Formula & Space group & Theory & Result & measured \\
\hline
Fe$_3$(SO$_4$)$_4$·2H$_2$O & P2$_1$/c & r2SCAN+U & cell volume per atom 10.7 Å^3/atom & volume = 10.63 Å³/atom (diffraction) \\
BaSiP$_2$O$_8$ & C2/m & r2SCAN meta-GGA & min. optical phonon freq. at Γ (imag. as negative) 88.59 1/cm; one-third of the trace of the high-frequency dielectric tensor 2.724; polarization-averaged long-wavelength refractive index 1.651 & - \\
PtGe$_3$Se$_4$Te$_4$ & Cm & r2SCAN-L & average DOS within approximately ±0.4 eV of the Fermi level 0.533 states/eV per atom & - \\
Ba2ZnCu & P4/mmm & PET-MAD-S 1.6 (machine-learned potential) & min. optical phonon freq. at Γ (imag. as negative) 53.47 1/cm & - \\